First-principles data

With LDA, we obtain for NaKI₂Cl₄ (P1̄) (remark: doubtful: it includes the strain energy of another functional's geometry) a formation energy referenced to the C2/c phases of KICl₂ and NaICl₂ of 2.014 meV per atom. As measured, unstrained WMn3O6 (Ni3TeO6-type, R3) has an ordered moment of 4.4 μB (for Mn, 5 K, neutron powder diffraction). With HSE06, we obtain for WMn₃O₆ (R3̄) (-0.5% uniaxial strain along [11-20]) (remark: not the ground state) a highest spin magnetic moment among all atomic sites of 4.562 μ_B. With r2SCAN, we obtain for Ga₂Rh₃La₃ (Cmcm) a principal EFG component V_zz at the Ga site of 4.20 ×10²¹ V/m², a η_Q(Ga) of 0.69, a Ga quadrupolar coupling magnitude of 17.4 MHz and a Ga NQR frequency ν_NQR (highest line) of 9.35 MHz. Calculations on Pb6IrO (P-31m) with LDA yield a volume of 25.3 Å^3/atom. Calculations on δ-strontium metasilicate with r2SCAN yield an axial thermal expansivity (1/a)(da/dT) at 300 K of 6.8 ppm/°C, an axial thermal expansivity (1/b)(db/dT) at 300 K of 5.8 ppm/°C and a coefficient of thermal expansion (CTE) in the c direction at 300 K of 13.0 ppm/°C. With r2SCAN+rVV10, we obtain for Y₈GeBi₃Te₄ (R3̄m) a volume of 29.4 Å^3/atom. Calculations on wurtz-stannite Cu₂ZnSiS₄ with SevenNet-l3i5 (machine-learned potential) yield an E_f of -0.56 eV/atom. With r2SCAN shifted to the HSE06 gap, we obtain for Ta₄TiBa₃O₁₅ (Pc) a n_b(589 nm) of 2.15, a refractive index n_c at 589 nm of 2.17 and a refractive index along the a axis at 589 nm of 2.20. With r2SCAN+rVV10, we obtain for Zr₃Ba₂S₈ (C2/m) a stiffness matrix element C11 of 78.1 GPa, a stiffness matrix element C12 of 27.4 GPa, a stiffness matrix element C13 of 43.9 GPa, a stiffness matrix element C22 of 80.1 GPa, a stiffness matrix element C23 of 48.3 GPa and a stiffness matrix element C33 of 90.8 GPa. Calculations on AlPtEr (Pnma) with r2SCAN (remark: metallic, and in good metals electrons carry most of the heat) yield a B/G ratio of 3.03, a longitudinal acoustic velocity of 4.03 km/s, a transverse sound velocity of 1.93 km/s, an average sound velocity of 2.17 km/s, a T_D of 242 K and a minimum lattice thermal conductivity of 0.61 W/m·K. Calculations on BaTi0.5Ge0.5O3/Ba0.5Pb0.5Zr0.5Ge0.5O3 on SrTiO3(001) with a dielectric-dependent hybrid + spin-orbit coupling yield a valence band lineup (BaTi₀.₅Ge₀.₅O₃ measured from Ba₀.₅Pb₀.₅Zr₀.₅Ge₀.₅O₃) of -0.580 eV, a calculated E_g(BaTi₀.₅Ge₀.₅O₃) of 4.408 eV and a calculated E_g(Ba₀.₅Pb₀.₅Zr₀.₅Ge₀.₅O₃) of 4.183 eV. Calculations on Cu₂C₃N₃H₅I₂ (P1̄) with r2SCAN+rVV10 yield an energy above hull (E_hull) of 226 meV per atom, a cohesion energy of 4.07 eV/atom, a theoretical density of 3.56 g/cm³ and a formation energy with SOC of -0.045 eV/atom. Calculations on an isolated sheet of astatine (Cmce) (4 layers) with rVV10 yield an energy of cleavage of 0.34 J m⁻². Calculations on GaLa₅Se₈ (I4̄) with r2SCAN yield a Kurtz–Perry effective second-harmonic generation coefficient d_KP of 9.02 pm/V, a max. d_SHG (all polarizations parallel) of 12.3 pm/V and a Miller's rule coefficient Δ of 0.017 pm/V. Calculations on Hf4CN3 (R-3m) with r2SCAN yield a volume of 11.8 Å^3/atom. Calculations on rhodium(111) in contact with aluminum fluoride (011̄2) with r2SCAN+rVV10 yield a metal–substrate distance of 2.15 angstrom.